- Nb (Im-3m, 2 atoms per cell, 298 K): volume of the unit cell (experimental) 35.89 Å³
- LuBiPt (F-43m, Z = 4, 295 K, powder X-ray diffraction refinement): volume of the unit cell (experimental) 285.7 Å³
- C10H8ClN3O2 (P-1, Z = 2, 294 K, diffraction): volume of the unit cell (experimental) 541.9 Å³
- Sr14Al8Ge3 (R-3, hexagonal axes, 150 atoms per cell, diffraction): volume of the unit cell (experimental) 4973 Å³
- EuPdPb2 (Cmcm, Z = 4, X-ray diffraction): volume of the unit cell (experimental) 410.8 Å³
- SmRu4B4 (I41/acd, 72 atoms per cell, X-ray diffraction): volume of the unit cell (experimental) 845.1 Å³
- Sb (rhombohedral, R-3m, 6 atoms per cell, hexagonal axes): volume of the unit cell (experimental) 181.1 Å³
- Ba2Na2US4O2 (P-1, Z = 1, 100 K, diffraction): volume of the unit cell (experimental) 252.1 Å³